Computed values

CoW (Pm-3m, no. 221) by PBEsol+DMFT (remark: not the ground state) → electronic heat capacity coefficient γ 15.126 mJ/(mol K²)
AgGa3Al2 (C2/m, no. 12) by r2SCAN → energy above hull 108 meV/atom, cohesive energy 3.00 eV/atom, states at Fermi level 0.35 per eV per atom, unenhanced Sommerfeld coefficient 4.98 mJ/(mol K²), density 5.89 g/cm³
aluminum antimonide (AlSb) by a learned potential, quasi-harmonic to first order, at constant pressure, without any electrons' part, on a structure that the potential relaxed and DFT didn't → heat capacity at constant pressure at 300 K by a learned potential 45.4 J/(mol K); vs expt.: heat capacity 46.4 J/(mol K) (zincblende, 298.15 K)
BaRuO3 (P63mc), +1.5% biaxial strain in the (10-10) plane by PBEsol+DMFT → electronic heat capacity coefficient γ 18.700 mJ/(mol K²)
PdSn3P4 (I-42m, no. 121) by PBEsol+DMFT → electronic heat capacity coefficient γ 0.648 mJ/(mol K²)
MoNi3As3 (Pmm2, no. 25) by PET-MAD, harmonic, on a structure that the potential relaxed and DFT didn't → ratio of the lowest phonon gap's upper edge to its lower (1 if there is no gap) by a learned potential 1, zero-point energy by a learned potential 33.8 meV per atom, vibrational entropy at 298 K by a learned potential 216.3 J/(mol K)
Pd2Al in which Cu and Sb respectively replace 2 of 16 Pd and 2 of 8 Al atoms by r2SCAN → volume change on forming from the elements -8.86 %, heat of formation -0.680 eV/atom, energy above competing phases 0.022 eV/atom
SrCdB2O5 (C2/c) by r2SCAN → vibrational entropy (50 K) 13.5 J/(mol K), vibrational entropy (100 K) 47.7 J/(mol K), vibrational entropy (200 K) 114.3 J/(mol K), vibrational entropy (298 K) 167.4 J/(mol K), vibrational entropy (600 K) 287.1 J/(mol K), vibrational entropy (1000 K) 390.6 J/(mol K)
ordered HfSb0.5As0.25P0.25 (P-3m1, no. 164) by r2SCAN → energy above hull 2 meV/atom, cohesive energy 5.61 eV/atom, states at Fermi level 0.23 per eV per atom, unenhanced Sommerfeld coefficient 1.08 mJ/(mol K²), density 10.47 g/cm³, formation energy with spin-orbit coupling -1.012 eV/atom
monoclinic Lu2O3 (C2/m) by harmonic phonons in HSE06 (as a correction to r²SCAN's) → vibrational entropy at 298 K by HSE06 116.0 J/(mol K), harmonic heat capacity at 298 K by HSE06 101.0 J/(mol K), ratio of the lowest phonon gap's upper edge to its lower (1 if there is no gap) by HSE06 1, highest phonon at Γ without the LO shift by HSE06 638 cm⁻¹, most imaginary phonon (negative, or 0 if there is none) by HSE06 0 cm⁻¹, lowest optical phonon at Γ (negative if imaginary) by HSE06 66 cm⁻¹; vs expt.: Lu2O3 (Ia-3): standard entropy 110 J/(mol K) (298.15 K, evaluated compilation), heat capacity 101.8 J/(mol K) (298.15 K, evaluated compilation), highest zone-centre phonon 612 cm⁻¹ (Raman)
VPt (P4/mmm) by PBEsol+DMFT → electronic heat capacity coefficient γ 4.466 mJ/(mol K²)
BaSrGa (C2/m, no. 12) by r2SCAN → energy above hull 37 meV/atom, cohesive energy 2.54 eV/atom, states at Fermi level 0.70 per eV per atom, unenhanced Sommerfeld coefficient 4.95 mJ/(mol K²), density 4.03 g/cm³
CaZn2Al (Cmcm, no. 63) by r2SCAN → energy above hull 39 meV/atom, cohesive energy 2.45 eV/atom, states at Fermi level 0.35 per eV per atom, unenhanced Sommerfeld coefficient 3.36 mJ/(mol K²), density 4.25 g/cm³
Ti2GeSi (P21/m) by r²SCAN+DMFT at 600 K with a fixed double counting → magnetic ions' share of the states at the poorer edge of the gap by DMFT, taken as 0 if there is no gap or a wide band sets it 0.00 %, electronic heat capacity coefficient by DMFT 2.20 mJ/(mol K²)
LiCaNiF6 (P-31c, no. 163) by r²SCAN+U → isochoric heat capacity (50 K) 28.8 J/(mol K), isochoric heat capacity (100 K) 83.7 J/(mol K), isochoric heat capacity (200 K) 156.6 J/(mol K), isochoric heat capacity (298 K) 187.2 J/(mol K), isochoric heat capacity (600 K) 214.2 J/(mol K), isochoric heat capacity (1000 K) 220.5 J/(mol K)
NiPt3Pd8Tl4 (I4/mmm, no. 139) by PBEsol+DMFT → electronic heat capacity coefficient γ 32.85 mJ/(mol K²)
Sr2In7Si (P-4m2, no. 115) by r2SCAN → energy above hull 91 meV/atom, cohesive energy 2.81 eV/atom, states at Fermi level 0.22 per eV per atom, unenhanced Sommerfeld coefficient 5.1 mJ/(mol K²), density 5.90 g/cm³
ordered Cs0.5Rb0.5Po2 (P4/mmm, no. 123) by r²SCAN+rVV10 → energy above hull 45 meV/atom, cohesive energy 2.53 eV/atom, states at Fermi level 0.31 per eV per atom, unenhanced Sommerfeld coefficient 2.19 mJ/(mol K²), density 6.42 g/cm³, formation energy with spin-orbit coupling -0.595 eV/atom
actinium oxybromide (AcOBr) (P4/nmm, no. 129) by r2SCAN → isochoric heat capacity (50 K) 27.3 J/(mol K), isochoric heat capacity (100 K) 46.5 J/(mol K), isochoric heat capacity (200 K) 62.4 J/(mol K), isochoric heat capacity (298 K) 68.4 J/(mol K), isochoric heat capacity (600 K) 72.9 J/(mol K), isochoric heat capacity (1000 K) 74.1 J/(mol K)
Ni2Si (Fm-3m) by r2SCAN → lowest optical phonon at the zone centre (negative if imaginary) 251.6 cm⁻¹, mean linear thermal expansion coefficient at 300 K 8.657 10⁻⁶/K, mean Grüneisen parameter at 300 K 1.583, heat capacity at constant pressure at 300 K 67.11 J/(mol K), entropy at 298.15 K 72.81 J/(mol K); vs expt.: Ni2Si (Pnma): linear thermal expansion coefficient 19 10⁻⁶/K, heat capacity 16.8 cal/(mol K) (293 K)
vanadium diantimonide (VSb2) (I4/mcm, no. 140), (110)-plane biaxial strain: -3% by PBEsol+DMFT → electronic heat capacity coefficient γ 8.586 mJ/(mol K²)
W2RuPt (P4/mmm, no. 123) by PET-OMAD-S (machine-learned potential) → entropy at 298.15 K 140.84 J/(mol K)
Ir3S4 (C2/m, no. 12) by r2SCAN → energy above hull 9 meV/atom, cohesive energy 5.21 eV/atom, states at Fermi level 0.16 per eV per atom, unenhanced Sommerfeld coefficient 2.73 mJ/(mol K²), density 10.39 g/cm³, formation energy with spin-orbit coupling -0.463 eV/atom
lanthanum zirconate (La2Zr2O7) (Fd-3m, no. 227) by a learned potential, harmonic, on a structure that the potential relaxed and DFT didn't → ratio of the lowest phonon gap's upper edge to its lower (1 if there is no gap) by a learned potential 1.17, zero-point energy by a learned potential 60.1 meV per atom, vibrational entropy at 298 K by a learned potential 234 J/(mol K)